| crystal | space group | system | theory | B0 [GPa] | measured |
|---|---|---|---|---|---|
| cubic Cs₂NiFe(CN)₆ | Fm3̄m | - | r2SCAN+rVV10 | 68 | - |
| tetragonal RaHgPo₂ | I4/mcm | - | r2SCAN+rVV10 | 32 | - |
| cubic Al₃Pt | Pm3̄n | - | PET-OMAD-S (machine-learned potential) | 125 | - |
| CuPt-ordered In2AsP | R3m | - | r2SCAN+rVV10 | 65 | - |
| PrThAsSe | R3m | - | r2SCAN+rVV10 | 87 | - |
| NaCl-type YSe | - | - | PBEsol | 87 | bulk modulus = 82 GPa (powder, high-pressure energy-dispersive XRD) |
| trigonal SrLa₄Ti₄O₁₅ | P321 | - | r2SCAN | 168 | - |
| orthorhombic BaCu₂O₄ | Cmmm | - | r2SCAN | 69 | - |
| tetragonal ordered In₀.₂₅Ga₀.₇₅As | P4̄m2 | - | PBEsol | 64 | - |
| monoclinic MoCrSi₂ | P2₁ | - | PET-OMat-S (machine-learned potential) | 185 | - |
| cubic Ir₂BeGa | Fm3̄m | no spin | r2SCAN | 262 | - |
| monoclinic CoAuC₂Se₂ | Pc | - | PBE | 111 | - |